Simulation summary

According to r2SCAN+rVV10, NaGaSnP2 in P6_3mc, No. 186 (temperature: 300) has a κL along the highest-κ direction at 300 K (r2SCAN, BTE) of 7.27 W/(m·K), a lattice contribution to the thermal conductivity at 300 K (directional average, single isotope per element, r2SCAN + BTE) of 5.60 W/(m·K), a four-phonon scattering fraction for heat-carrying modes at 300 K from the Boltzmann transport equation with r2SCAN of 12.3 %, a phonon mean free path at which the normalized cumulative κL reaches 0.5 (BTE with r2SCAN, T = 300 K) of 31.4 nm, a phononic thermal conductivity κph parallel to the crystallographic a axis at 300 K from the BTE at the r2SCAN level of 7.27 W/(m·K) and a lattice contribution to the thermal conductivity along b at 300 K (Boltzmann transport, r2SCAN meta-GGA) of 7.27 W/(m·K).
According to hybrid DFT (HSE06), SrZn(OH)4·H2O in P-1 has an electronic dielectric constant of 2.43, an index of refraction (n) of 1.56, a Δn of 0.021, a normal-incidence reflectivity from ε∞ of 0.048 and an electronic dipole polarizability of 10.0 Å³ per formula unit.
According to r2SCAN+rVV10, KReCl6 in F-43m, No. 216 has a magnitude of the Re spin magnetic moment with spin-orbit coupling of 1.19 Bohr magnetons and a total spin moment (SOC included) of 1.94 μB per formula unit.
At the r2SCAN+rVV10 level, BaPdAl in P4/nmm shows a g(EF) of 0.62 per eV per atom.
At the DFT (r2SCAN) level, La3Pd4Zn4 in Immm, No. 71 shows an average Bader charge of La of 1.49 e, an average Bader charge of Pd of -1.09 e and an average Bader charge of Zn of -0.03 e.
At the TASK level, 3R-MoS2 in R3m (+6.75% shear strain between [11-20] and [0001]) shows a mh* (harmonic average over directions) of 0.730 m0. When unstrained MoS2 (2H, P63/mmc) is measured, the hole mass is 0.8 m_e (in the basal plane, 20 K, ARPES).
According to DFT-PBEsol, Ba3ZnAs2O in P4/mmm (remark: without LO-TO splitting) has a highest optical phonon frequency at Γ of 347 1/cm.
At the r2SCAN+rVV10 with HSE06 band edges level, C vacancy in C9H6CrO3 in P21/m (site 4f at 0.11 0.12 0.74, in equilibrium with the phases into which the crystal would decompose) (remark: further charges may be stable) shows a defect formation energy at the valence band maximum (q = 0) of 0.83 eV.
At the DFT (r2SCAN) level, Na2CaZnAs2 in Pmc2_1, No. 26 shows an average volume of sodium atoms by Bader partitioning of 10.2 Å^3, an average volume of calcium atoms by Bader partitioning of 14.1 Å^3, an average volume of zinc atoms by Bader partitioning of 17.4 Å^3 and an average volume of arsenic atoms by Bader partitioning of 39.7 Å^3.
According to DFT (r2SCAN), LaMg4Zn2 in P4_2/mnm, No. 136 has a net spin moment of 0.0 μ_B/atom.
At the DFT (r2SCAN) level, Sc2CoNiAl in Imm2, No. 44 shows a vF,rms of 0.41 ×10⁶ m/s, an ω_log of 20 meV, a λ-weighted rms phonon frequency √⟨ω²⟩ of 22 meV, an electron-phonon coupling constant λ times mean square phonon energy of 200 meV², a phonon energy at which the cumulative electron-phonon coupling λ(ω) reaches half its total of 21 meV and a high-energy cut-off of the phonon spectrum of 45 meV.
At the r2SCAN+U level, MnCr2F8 in I-42m, No. 121 shows a vibrational free energy F_vib at T = 50 K of 58 meV per atom, a vibrational free energy F_vib at T = 100 K of 56 meV per atom, a vibrational free energy F_vib at T = 200 K of 46 meV per atom, a vibrational free energy F_vib at T = 298 K of 29 meV per atom, a vibrational free energy F_vib at T = 600 K of -64 meV per atom and a vibrational free energy F_vib at T = 1000 K of -243 meV per atom.